Calculated properties

| Compound | Space group | System | Theory | Result | measured |
|---|---|---|---|---|---|
| Sr3AlP3 | Pnma | - | r2SCAN+rVV10 | vibrational entropy (50 K) 21.7 J/(mol K); vibrational entropy (100 K) 71.4 J/(mol K); vibrational entropy (200 K) 158.9 J/(mol K); vibrational entropy (298 K) 220.5 J/(mol K); vibrational entropy (600 K) 337.4 J/(mol K); vibrational entropy (1000 K) 425.6 J/(mol K) | - |
| IrGe2 | Fm-3m | - | r2SCAN, harmonic, at constant volume | harmonic heat capacity at 298 K by r2SCAN 71.7 J/(mol K) | - |
| MnCo3Zn2 | Cmmm | - | r2SCAN | energy above hull 139 meV/atom; cohesive energy 3.36 eV/atom; states at Fermi level 0.67 per eV per atom; unenhanced Sommerfeld coefficient 9.54 mJ/(mol K²); density 8.46 g/cm³ | - |
| AgSe4 | P21/c | - | r2SCAN+rVV10 | energy above hull 93 meV/atom; cohesive energy 2.76 eV/atom; states at Fermi level 0.23 per eV per atom; unenhanced Sommerfeld coefficient 2.65 mJ/(mol K²); density 5.69 g/cm³ | - |
| LaGaAl2 | Ama2 | - | r2SCAN | energy above hull 33 meV/atom; cohesive energy 4.03 eV/atom; states at Fermi level 0.32 per eV per atom; unenhanced Sommerfeld coefficient 3.04 mJ/(mol K²); density 4.92 g/cm³ | - |
| La4Rh3Bi8 | P-4m2 | - | r2SCAN+rVV10 | energy above hull 50 meV/atom; cohesive energy 4.40 eV/atom; states at Fermi level 0.71 per eV per atom; unenhanced Sommerfeld coefficient 25.2 mJ/(mol K²); density 9.96 g/cm³; formation energy with spin-orbit coupling -0.732 eV/atom | - |
| Gd2MnFe2 | Immm | - | PBEsol+DMFT | electronic heat capacity coefficient γ 23.780 mJ/(mol K²) | - |
| Ir3Se8 | R-3 | - | r2SCAN | energy above hull 0.0 meV/atom; cohesive energy 4.14 eV/atom; states at Fermi level 0.38 per eV per atom; unenhanced Sommerfeld coefficient 9.8 mJ/(mol K²); density 9.21 g/cm³; formation energy with spin-orbit coupling -0.346 eV/atom | - |
| VSn2PtS8 | P2/m | -3.6% uniaxial strain along [100], other dimensions held | PBEsol+DMFT | electronic heat capacity coefficient γ 25.86 mJ/(mol K²) | - |
| H-phase Ti2AlN | - | +1.6% uniaxial strain along [0001] | PBEsol+DMFT | electronic heat capacity coefficient γ 5.068 mJ/(mol K²) | unstrained Ti2AlN (MAX phase, P63/mmc): Sommerfeld coefficient = 5.92 mJ/(mol K²) (low-temperature heat capacity) |
| NiPt | P2/m | - | r2SCAN | energy above hull 29 meV/atom; cohesive energy 5.27 eV/atom; states at Fermi level 0.67 per eV per atom; unenhanced Sommerfeld coefficient 3.16 mJ/(mol K²); density 15.96 g/cm³; formation energy with spin-orbit coupling -0.094 eV/atom | NiPt (P4/mmm): formation enthalpy = -19 kJ/mol (298 K, calorimetry); Pt0.5Ni0.5 (alloy, disordered fcc, Fm-3m): Sommerfeld coefficient = 12.81 mJ/(mol K²) (polycrystal, disordered, low-temperature specific heat) |
| SrCo2Ga9 | P6/mmm | - | r2SCAN | energy above hull 4 meV/atom; cohesive energy 3.38 eV/atom; states at Fermi level 0.13 per eV per atom; unenhanced Sommerfeld coefficient 3.7 mJ/(mol K²); density 6.75 g/cm³ | - |
| MgLaNi4 | F-43m | - | PBEsol+DMFT | electronic heat capacity coefficient γ 18.690 mJ/(mol K²) | Sommerfeld coefficient = 19.02 mJ/(mol K²) (with a slight excess of Mg, by thermal relaxation calorimetry, on a single crystal) |
| SrZn2O3 | Cmc21 | - | r2SCAN, harmonic | ratio of the lowest phonon gap's upper edge to its lower (1 if there is no gap) by r2SCAN 1.11; zero-point energy by r2SCAN 53.2 meV per atom; vibrational entropy at 298 K by r2SCAN 148.8 J/(mol K) | - |
| LaCoAs2 | Cmmm | - | r2SCAN | energy above hull 105 meV/atom; cohesive energy 4.52 eV/atom; states at Fermi level 0.45 per eV per atom; unenhanced Sommerfeld coefficient 4.20 mJ/(mol K²); density 7.01 g/cm³ | - |
| Ti3Se | Cmcm | - | PBEsol+DMFT | electronic heat capacity coefficient γ 8.796 mJ/(mol K²) | - |
| Hf2TaAg | P4/mmm | - | r2SCAN | energy above hull 101 meV/atom; cohesive energy 5.87 eV/atom; states at Fermi level 0.64 per eV per atom; unenhanced Sommerfeld coefficient 6.04 mJ/(mol K²); density 13.47 g/cm³; formation energy with spin-orbit coupling 0.016 eV/atom | - |
| Mg5Pd10Si16 | F-43m | - | r2SCAN | energy above hull 3 meV/atom; cohesive energy 4.46 eV/atom; states at Fermi level 0.20 per eV per atom; unenhanced Sommerfeld coefficient 14.6 mJ/(mol K²); density 5.46 g/cm³ | - |
| Ca4VF10 | C2/m | - | r2SCAN+U | vibrational entropy (50 K) 12 J/(mol K); vibrational entropy (100 K) 70 J/(mol K); vibrational entropy (200 K) 220 J/(mol K); vibrational entropy (298 K) 342 J/(mol K); vibrational entropy (600 K) 584 J/(mol K); vibrational entropy (1000 K) 771 J/(mol K) | - |
| TlMn3(CO3)4 | R32 | - | r2SCAN+U | energy above hull 36 meV/atom; states at Fermi level 0.05 per eV per atom; unenhanced Sommerfeld coefficient 2.2 mJ/(mol K²); density 4.46 g/cm³; formation energy with spin-orbit coupling -1.674 eV/atom | - |
| ZrNb2N | P4/nmm | - | r2SCAN, harmonic | top of the phonon spectrum by r2SCAN 534 cm⁻¹; mean phonon frequency by r2SCAN 245 cm⁻¹; zero-point energy by r2SCAN 45.6 meV per atom; vibrational entropy at 298 K by r2SCAN 105.6 J/(mol K) | - |
| GaB2NP2 | P3m1 | - | r2SCAN | entropy at 298.15 K 72.66 J/(mol K) | - |
| VMo2B4 | Immm | - | r2SCAN | energy above hull 24 meV/atom; cohesive energy 6.42 eV/atom; states at Fermi level 0.34 per eV per atom; unenhanced Sommerfeld coefficient 5.67 mJ/(mol K²); density 7.34 g/cm³ | - |
| K2Pa2PuTe6 | C2/m | - | r2SCAN+rVV10 | energy above hull 29 meV/atom; cohesive energy 4.35 eV/atom; states at Fermi level 0.53 per eV per atom; unenhanced Sommerfeld coefficient 13.6 mJ/(mol K²); density 5.98 g/cm³; formation energy with spin-orbit coupling -1.210 eV/atom | - |
| Ca2Ni3As | R-3m | - | PBEsol+DMFT | electronic heat capacity coefficient γ 8.322 mJ/(mol K²) | - |
| TaNbWVS8 | Pmm2 | - | PBEsol+DMFT | electronic heat capacity coefficient γ 30.56 mJ/(mol K²) | - |
| AgIn2 | Fm-3m | - | r2SCAN | energy above hull 0.0 meV/atom; cohesive energy 2.62 eV/atom; states at Fermi level 0.34 per eV per atom; unenhanced Sommerfeld coefficient 2.43 mJ/(mol K²); density 7.74 g/cm³ | - |
| Mg3In13 | P4/mmm | - | r2SCAN | cohesive energy 2.32 eV/atom; states at Fermi level 0.38 per eV per atom; unenhanced Sommerfeld coefficient 14.2 mJ/(mol K²); density 6.55 g/cm³ | - |
| Ca2AgAu | Pmc21 | - | r2SCAN | energy above hull 0.0 meV/atom; cohesive energy 3.20 eV/atom; states at Fermi level 0.50 per eV per atom; unenhanced Sommerfeld coefficient 4.72 mJ/(mol K²); density 6.19 g/cm³; formation energy with spin-orbit coupling -0.591 eV/atom | - |
| Y4AgBiS8 | R3m | - | r2SCAN+rVV10 | isochoric heat capacity (50 K) 101 J/(mol K); isochoric heat capacity (100 K) 207 J/(mol K); isochoric heat capacity (200 K) 297 J/(mol K); isochoric heat capacity (298 K) 323 J/(mol K); isochoric heat capacity (600 K) 343 J/(mol K); isochoric heat capacity (1000 K) 347 J/(mol K) | - |
| TaMo4 | R-3m | - | PBEsol+DMFT | electronic heat capacity coefficient γ 5.860 mJ/(mol K²) | - |
| NiZn2In | Cmcm | - | r2SCAN | energy above hull 92 meV/atom; cohesive energy 2.60 eV/atom; states at Fermi level 0.29 per eV per atom; unenhanced Sommerfeld coefficient 2.76 mJ/(mol K²); density 8.05 g/cm³ | - |